compound, space group, case, functional, result, measured
Mo2Si2N5, R3m, -, r2SCAN, crystallographic density Dx 5.60 g/cm3; E_hull (compound itself excluded from the hull) 30 meV/atom; energy of cohesion 5.89 eV/atom; density of states at the Fermi level 0.12 per eV per atom, -
CsRbInGa2, I4/mmm, -, r2SCAN, shear modulus of elasticity 13 GPa; elastic modulus (E) 30 GPa, -
B3N2P, I-4m2, -, GFN1-xTB (tight binding), electron effective mass 1.35 m₀, -
Ba2AgFeS4, P2_1/m, -, r²SCAN+rVV10, "lowest energy among non-FM spin configurations, referenced to FM -66.1 meV per magnetic atom", -
ZnGa2AsP2H3Se, Pm, -, HSE06, ΔEf -0.4 eV/atom, -
CuAu-ordered Ga0.5Al0.5N, -, under biaxial strain of -0.5% in the (001) plane, PET-MAD-S 1.6 (machine-learned potential), volume per atom 11 Å³ per atom, -
In, I4/mmm, at p = 4 GPa, LDA, volume per atom 23 Å³ per atom, In (I4/mmm) at ambient pressure: volume = 26.02 Å³/atom (diffraction)
VB2, P6/mmm, cell parameters taken from TaB2, PBE, "electronic density of states near the Fermi level (within about 0.2 eV) 0.584 states/eV per atom; avg. Fermi velocity vF 3.799 10⁵ m/s; polarization-averaged intraband plasma energy 5.250 eV; ωp (basal plane) 4.949 eV; ħω_p,c 5.806 eV; direction-averaged ρλ 7.573 10⁻¹⁶ Ω m²", -
Cd5Al3B4, P-6m2, -, r2SCAN, volume per atom 15 Å³ per atom, -
LuAuTe2, P-42_1m, -, r2SCAN, volume per atom 28 Å³ per atom, -
TmHg2Zn, Fm-3m, -, PBEsol, volume per atom 20 Å³ per atom, -
Mg2AlB6, P6/mmm, -, r²SCAN with the coupling to phonons, electronic specific heat coefficient γ calculated with r2SCAN 4.79 mJ/(mol K²), -
LaLuGeI2, -, "sheet, two layers, turned 180°, I over Ge", PBE+D3(BJ), interlayer binding energy Eb of the two sheets 0.251 J/m^2, -
ordered BiI0.5Cl0.5, C2/m, -, r²SCAN+rVV10, ΔEf -0.6 eV/atom, -
HfCo2Si2, I4/mmm, -, PBEsol, elastic stiffness constant C33 356.5 GPa; elastic stiffness constant C44 120.6 GPa; max. Γ phonon freq. (computed cell) 535.5 cm-1; Hill-averaged Poisson ratio 0.266; polycrystalline P-wave velocity 6.309 km/s; vt (polycrystal) 3.562 km/s, -
Mo2ReB2, P4/mbm, -, PBE, volume per atom 11 Å³ per atom, -